Computed values

When SrAl₂ZrO₆ [No. 155] is calculated with MACE-MPA-0+D3(BJ) (machine-learned potential), the min. optical phonon freq. at Γ (imag. as negative) is -237.0 1/cm.
We ran r2SCAN meta-GGA on BaB₅C [No. 99] and found that its net spin moment is 0.0 Bohr magnetons per atom.
When LiNbN₂ [No. 43] is calculated with r²SCAN, harmonic, the lowest Γ-point optical phonon frequency (r2SCAN, negative if imaginary) is -62 1/cm, the frequency of the top phonon branch at Γ at the r2SCAN level, ignoring LO-TO splitting is 656 1/cm, the min. cell-doubling phonon freq. (r2SCAN, imaginary as negative) is 9 1/cm, the frequency of the leading phonon instability in r²SCAN (negative, 0 if no mode is unstable) is -62 1/cm and the highest phonon frequency calculated with r2SCAN is 836 1/cm.
When BeTe [F-43m] (+2% uniaxial strain along [111]) is calculated with PBEsol on HSE06 bands with spin–orbit coupling, the direction-averaged μe at room temperature is 399.6 cm²/(V s), the longitudinal electron mobility (parallel to stress, 300 K) is 454.9 cm²/(V s), the average μe perpendicular to the stress direction at room temperature is 372.0 cm²/(V s), the hole mobility μh at room temperature (averaged over directions) is 885.8 cm²/(V s), the hole mobility parallel to the applied stress at room temperature is 368.0 cm²/(V s) and the average hole mobility perpendicular to the stress at room temperature is 1145 cm²/(V s). Experiment gives unstrained BeTe (zincblende, F-43m) a hole mobility of 20 cm²/(V s) (298 K).
We ran r2SCAN meta-GGA on Hf₂TcRu [No. 225] and found that its volume is 17 Å^3/atom.
When YIr₃C [No. 221] (wavelength: 633, thickness: 10) is calculated with DFT (PBEsol), the C*ab is 6, the solar absorption efficiency of a flat surface is 49 %, the luminous transmittance T_lum at a film thickness of 10 nm is 15 % and the width of the spectral range with hyperbolic behavior is 0.00 eV.
When Li₂MgGeO₄ [No. 12] is calculated with HSE06@PBE, the calculated bandgap is 5.3 eV. When Li2MgGeO4 (orthorhombic Pmn2_1, Pmn21) is measured, the band gap is 5.47 eV (powder, 300 K, diffuse reflectance spectroscopy).
When cubic K₂SnBr₆ [No. 225] is calculated with rev-vdW-DF2, the mass density is 3.83 g cm⁻³ and the formation energy ΔEcp relative to the most competing phases is 18 meV/atom. Experimentally, K2SnBr6 (phase not stated) has a density of 3.783 g/cm³.
We ran PW91 on ordered Mg₀.₅Zn₀.₅Se [No. 166] and found that its min. optical phonon freq. at Γ (imag. as negative) is 38.47 1/cm.
When LaCuZn4 [P-6m2] is calculated with r2SCAN meta-GGA, the mass density is 7.41 g cm⁻³, the formation energy ΔEcp relative to the most competing phases is 0 meV/atom, the cohesion energy is 2.62 eV atom⁻¹ and the total DOS at the Fermi energy is 0.41 per eV per atom.
We ran DFT (PBE) on Na₄Br₃F [No. 221] and found that its average electronic part of the relative permittivity is 2.590, its orientationally averaged refractive index in the long-wavelength limit is 1.609 and its refractive index difference ne − no is 0.000.
When La₂GeF₂ [No. 164] is calculated with r2SCAN meta-GGA, the clamped-ion dielectric permittivity ε(∞) is 9.82, the min. optical phonon freq. (Γ point) is 92 1/cm, the highest zone-centre phonon wavenumber with the longitudinal-optical (LO) correction is 358 1/cm, the wavenumber of the lowest infrared-active vibration is 121 1/cm and the static birefringence is 2.17.
We ran HSE06 hybrid DFT on Ca2CO4 [Pnma] and found that its volume is 10 Å^3/atom. Experiment gives it a volume of 9.22 Å³/atom (diffraction).
When ordered ZnS₀.₅Te₀.₅ [No. 156] is calculated with DFT (PBEsol), the calculated minimum direct energy gap is 0.228 eV.
When SiSSe [P3m1] is calculated with PBE+D3(BJ), the volume is 19 Å^3/atom.
We ran r2SCAN meta-GGA on SrPbAlNbO6 [P4/nmm] and found that its calculated minimum direct band gap is 3.48 eV.
When Mn₇O₈ [No. 225] is calculated with r²SCAN+U, the mass density is 5.01 g cm⁻³ and the formation energy ΔEcp relative to the most competing phases is 41 meV/atom.
When YPt2B [P6222] is calculated with r2SCAN meta-GGA, the modulus of rigidity is 55 GPa and the modulus of elasticity is 149 GPa.
When CaZn₂P₂ [No. 164] (-2% uniaxial strain along [0001]) is calculated with BLYP, the calculated bandgap is 0.7 eV.
We ran r²SCAN+rVV10 on AgTe₂ [No. 164] and found that its largest principal value of the plasma frequency tensor is 7.79 eV and its mean plasma frequency ωp,∥ parallel to the layers is 6.48 eV.
When VClF [No. 51] is calculated with r²SCAN+U, the largest atomic magnetic moment is 2.12 μB and the energy of the lowest non-ferromagnetic order relative to the ferromagnetic state is -123.9 meV per magnetic atom.
We ran r²SCAN+rVV10 on Na₈PdBi₇Sb₂ [No. 65] and found that its ΔEf is -0.4 eV atom⁻¹.
When CuAg₃Br₄ [No. 221] is calculated with PET-OMAD-S (machine-learned potential), the bulk elastic modulus is 56 GPa.
When cubic CaF₂ (at 8 GPa) is calculated with PET-OMat-S (machine-learned potential), the volume is 13 Å^3/atom. When CaF2 (Fm-3m) at ambient pressure is measured, the volume is 13.58 Å³/atom (diffraction).
We ran r2SCAN meta-GGA on Au₃Cd [No. 221] and found that its mass density is 16.21 g cm⁻³, its formation energy ΔEcp relative to the most competing phases is -5 meV/atom, its cohesion energy is 2.99 eV atom⁻¹ and its total DOS at the Fermi energy is 0.29 per eV per atom.
We ran DFT (PBEsol) on LiMgPdSb [No. 216] and found that its bulk elastic modulus is 81 GPa.
When Lu₄PbC₂Sb [No. 187] is calculated with r²SCAN+rVV10, the majority-minus-minority spin polarisation of the current is 0.0 %, the rms electron velocity at the Fermi level is 7.07 10⁵ m/s, the minimum plasma energy ħω_p over all directions is 0.51 eV, the ρλ product is 21.1 10⁻¹⁶ Ω m², the ρ0λ along the optimal transport axis is 14.2 10⁻¹⁶ Ω m² and the ρλ figure of merit along the least favorable axis is 872.7 10⁻¹⁶ Ω m².
We ran DFT (PBEsol) on YCo₂B₂ [No. 139] and found that its ω_log is 31.3 meV and its λep⟨(ħω)²⟩ is 370 meV².
We ran HSE06 hybrid DFT on NbOCl₂ [No. 5] and found that its calculated minimum direct band gap is 1.88 eV.
We ran r2SCAN meta-GGA on Sc₂Ni₂Sn [No. 127] and found that its rms electron velocity at the Fermi level is 4.18 10⁵ m/s.
When NiOsSe₄ [No. 14] is calculated with PBEsol+DMFT at 600 K with a fixed double counting, paramagnetic, the calculated paramagnetic-phase band gap from dynamical mean-field theory is 0.0 eV, the m*/m_band (DMFT) is 1.8, the Sommerfeld coefficient γ per formula unit from DMFT is 13.4 mJ/(mol K²), the largest instantaneous local magnetic moment along one axis from DMFT is 1.07 μB and the maximum single-axis long-lived local moment of the paramagnetic phase from DMFT is 0.5 μB.
When Ti₂CuBe₃ [No. 166] is calculated with DFT (PBE), the volume is 12 Å^3/atom.